First-principles data

formula & space group & case & method & remark & result & lab value \\
\hline
Ga2PtCl8 & C2/m, No. 12 & - & r2SCAN+rVV10 shifted to the HSE06 gap & - & refractive index at 31° from [001] at a wavelength of 589 nm 1.77; refractive index n along [010] at λ = 589 nm 1.81; n(589 nm) at 36° from the a axis 1.94 & - \\
GaPO3S & P1, No. 1 & - & DFT-r2SCAN & - & phonon free energy F_ph(50 K) 82 meV per atom; phonon free energy F_ph(100 K) 80 meV per atom; phonon free energy F_ph(200 K) 70 meV per atom; phonon free energy F_ph(298 K) 53 meV per atom; phonon free energy F_ph(600 K) -31 meV per atom; phonon free energy F_ph(1000 K) -195 meV per atom & - \\
CaSrF4 & R-3m, No. 166 & Ca_{i} & r2SCAN with HSE06 band edges & further charges may be stable & ZPL for capture of a valence-band hole (initial charge state +1) 8.06 eV; lattice reorganization energy λ (h⁺ capture, initial q = +1) 0.93 eV; average vibrational quantum for hole capture by a center of charge +1 48 meV; S (Huang–Rhys, lower bound) for h⁺ capture at q = +1 19.5; classical activation energy for non-radiative capture of a hole by the defect with charge +1 13.56 eV; vertical emission energy for radiative hole capture by the +1 state 7.12 eV & - \\
SrZnMnP2O8 & P-1, No. 2 & - & r2SCAN+U & - & theoretical minimum direct band gap 3.85 eV & - \\
Au4Y2Mg3 & - & (10-10) slab, around 8 Å in thickness, indices relative to the ordered structure's axes, outermost Au exchanged for Cu & DFT-HSE06 & - & theoretical band gap E_g 0.00 eV & - \\
RbKNa2O2 & P-3m1 & - & DFT-r2SCAN & - & m_e* 0.38 m_0 & - \\
CaNiPaS4 & P21/m & - & DFT-r2SCAN & - & volume-specific absorption cross-section σ_abs/V of a small sphere in H₂O (400–700 nm) 16 μm²/μm³; volume-specific absorption cross-section σ_abs/V of a small sphere in H₂O (700–1350 nm) 5.8 μm²/μm³ & - \\
RbBrCl2 & R-3m, No. 166 & - & DFT (LDA) & - & E_f -1.33 eV per atom & RbBrCl2 (phase not stated): formation enthalpy = -116.2 kcal/mol (298 K) \\
Ga9InZn2 & P6/mmm, No. 191 & - & DFT-r2SCAN & - & n(Ga 4s) per atom summed over filled states 1.3; barycentre of the filled part of the Ga 4s band referenced to the Fermi energy -5.71 eV; n(Ga 4p) per atom summed over filled states 2.0; barycentre of the filled part of the Ga 4p band referenced to the Fermi energy -4.06 eV & - \\
Bi2Sr2Ba2O & I4/mmm, No. 139 & - & r2SCAN+rVV10 & - & principal component of the electric field gradient at the oxygen site 2.43 ×10²¹ V/m²; asymmetry parameter of the electric field gradient at O 0.00; size of the O NMR quadrupolar coupling C_Q 1.51 MHz; highest ν_NQR(O) 0.452 MHz & - \\
Na2N2O3·H2O & Pbcm, No. 57 & - & DFT-r2SCAN & - & n(N 2p) per atom summed over filled states 2.5; N 2p-band center vs. VBM (occupied states) -5.97 eV; n(H 1s) per atom summed over filled states 0.4; H 1s-band center vs. VBM (occupied states) -8.25 eV; n(O 2p) per atom summed over filled states 4.8; O 2p-band center vs. VBM (occupied states) -4.26 eV & - \\
La4SbP3 & Pmmm, No. 47 & - & r2SCAN+rVV10 & - & density of electronic states at ε_F 0.040 per eV per atom & - \\
sodalite-type Ga3Li4Si3O12Cl & - & at a temperature of 300 K & DFT-r2SCAN & - & wavenumber below which modes carry 50% of the heat in a polycrystal with 100 nm grains 61 cm^-1; wavenumber below which modes carry 90% of the heat in a polycrystal with 100 nm grains 121 cm^-1 & - \\
C15H9BrClN2O3Re & P-1, No. 2 & - & r2SCAN+rVV10 & - & n(C 2p) per atom summed over filled states 2.6; C 2p-band center vs. VBM (occupied states) -5.29 eV; n(O 2p) per atom summed over filled states 4.4; O 2p-band center vs. VBM (occupied states) -5.79 eV; n(Br 4p) per atom summed over filled states 5.6; Br 4p-band center vs. VBM (occupied states) -1.24 eV & - \\
Bi4Ba3O12 & Im-3m, No. 229 & - & r2SCAN+rVV10 & - & net spin moment 0.00 μ_B/atom & - \\
cubic perovskite AuCsCl3 & - & - & r2SCAN+rVV10 & - & bandgap calculated with spin–orbit coupling (SOC) 0.00 eV & - \\
interface between Al (001) and YF3 (111) (β-YF3 type) & - & - & r2SCAN+rVV10 & - & equilibrium interfacial distance d_0 1.62 angstrom & - \\
NaH2N & P-421m, No. 113 & -1% (001) biaxial strain & PET-OMat-S+D3(BJ) (machine-learned potential) & - & lowest optical phonon frequency at Γ (imaginary shown as negative) 145.0 cm^-1 & - \\
SnTiBa2O6 & P4/mmm, No. 123 & - & rigid-ion Morse (force field) & - & volume per atom 13.4 Å3/atom & - \\
rubidium dichromate (Rb2Cr2O7) & C2/c, No. 15 & - & DFT-r2SCAN & - & frequency of the highest polar LO mode 1040 cm^-1 & - \\
CrMn3O6 & R-3, No. 148 & - & r2SCAN+U & - & single-axis rms displacement u_rms (Mn, 0 K) 0.039 angstrom; single-axis rms displacement u_rms (Cr, 0 K) 0.035 angstrom; single-axis rms displacement u_rms (O, 0 K) 0.053 angstrom & - \\
CaTiF6 & - & (001) film, about 8 Å thick, with Cl for the outermost F & DFT-r2SCAN & - & electron affinity (EA) 4.86 eV & - \\
YWB4 & Pbam & - & Boltzmann equation in r2SCAN & - & wave-like tunneling fraction of the lattice thermal conductivity at room temperature from the Boltzmann transport equation with r2SCAN 1.85 %; average phonon broadening relative to mode frequency at room temperature from the BTE with the r2SCAN functional 0.35 % & - \\
IrNi3Mg2 & R-3m, No. 166 & - & DFT-r2SCAN & - & Ni 3d partial density of states at the Fermi level per eV per Ni atom 0.95; Ir 5d partial density of states at the Fermi level per eV per Ir atom 0.94 & - \\
PuBeBaN3 & P21/m, No. 11 & - & DFT-r2SCAN & - & density of states at the Fermi level with spin-orbit coupling 0.13 per eV per atom & - \\
Cu7Pt5 & P2, No. 3 & - & DFT-r2SCAN & - & density of states at the Fermi level with spin-orbit coupling 0.42 per eV per atom; cohesion energy calculated with SO coupling 4.56 eV per atom & - \\
tungsten(III) chloride (WCl3) & P1, No. 1 & at a temperature of 300 K & r2SCAN+U+rVV10 & - & lattice contribution to the thermal conductivity parallel to a 1.0 W/(m·K); lattice thermal conductivity along [010] 0.88 W/(m·K); κ_L,c 0.90 W/(m·K) & - \\
SnCu2S2 & Pm, No. 6 & - & r2SCAN shifted to the HSE06 gap & - & theoretical absorption threshold measured from the band-gap energy 0.31 eV; direct-transition absorption onset at α = 10 × 10⁴ cm⁻¹ 2.22 eV; direct optical absorption coefficient α at λ = 589 nm 7.6 per μm; maximum theoretical PV efficiency for a 0.5-micrometer-thick absorber (direct absorption only) 23.9 % & - \\
manganese aluminate (MnAl2O4) & Imma, No. 74 & - & r2SCAN+U & - & bulk modulus B 206 GPa & MnAl2O4 (Fd-3m): bulk modulus = 200 GPa (single crystal, Brillouin scattering) \\
NbTe3 & Cmcm & - & r2SCAN+rVV10 & - & free-carrier plasma energy without interband screening 3.15 eV; minimum Drude plasma frequency over polarization directions 1.47 eV; lowest plasmon energy 18.80 eV; solar energy absorption of an opaque layer 53 %; luminous transmittance T_lum for a 10 nm thin film 21 %; width of the hyperbolic region 0.36 eV & - \\
Gd3ScO & Pm-3m & at 6 GPa & DFT-PBEsol & not the ground state; without LO-TO splitting & top zone-centre optical mode 385 cm^-1 & - \\
Bi4GeTe7 & P-3m1, No. 164 & based on the r²SCAN-rVV10 crystal structure & DFT-HSE06 & - & theoretical band gap E_g 0.95 eV & band gap = 0.22 eV (0 K, intrinsic conductivity against temperature) \\